| formula | symmetry | system | theory | remark | V/N [Å3/atom] | experiment |
|---|---|---|---|---|---|---|
| rhombohedral As | - | +1% [1-100] uniaxial strain | PET-OMAD-S+D3(BJ) (machine-learned potential) | doubtful: it relaxed to a cell whose proportions differ from the given one's by over 8% | 19.8 | unstrained As (R-3m): volume = 21.30 Å³/atom (4 K, diffraction) |
| Cu-Au-Ga compound Cu3Au3Ga2 | #155 | - | r²SCAN | - | 15.0 | - |
| Bi2O3 (bismuth oxide) | #146 | - | r²SCAN | - | 22.6 | Bi2O3 (P-421c): volume = 16.91 Å³/atom (diffraction) |
| Co-Al compound CoAl2 | #139 | - | GGA-PBEsol | - | 12.5 | - |
| Ti2Si (titanium silicide) | #189 | - | r²SCAN | - | 15.7 | - |
| Li3Np2ZrS6 | C2/m | - | r²SCAN | - | 20.3 | - |
| C14 Laves phase HfMn2 | - | - | vdW-DF3-opt2 | - | 13.7 | volume = 14.79 Å³/atom (diffraction) |
| GaAl2B2Sb5 | #160 | 30% unlike-species pairs, R3m ordering | GGA-PBEsol | - | 24.4 | - |
| C13H12N4O3S | P21/m | - | r2SCAN+rVV10 | - | 9.8 | - |
| Ba3SiN3 | R-3 | - | r²SCAN | - | 22.3 | - |
| C12H10N2O7S2Zn2 | #2 | - | r2SCAN+rVV10 | - | 10.1 | - |
| chantalite (CaAl2SiO4(OH)4) | - | - | r²SCAN | - | 8.8 | volume = 8.92 Å³/atom (diffraction) |
| LaCu2BiS4 (lanthanum copper bismuth sulfide) | #10 | - | MACE-MPA-0 (machine-learned potential) | - | 21.5 | - |
| CeZr2N4 (cerium zirconium nitride) | #166 | - | r²SCAN | - | 13.2 | - |
| MgGeTeO6 | #149 | - | r²SCAN | - | 10.8 | - |
| Mg-Pd-Sn compound Mg2Pd3Sn | #164 | - | r2SCAN-L | - | 16.6 | - |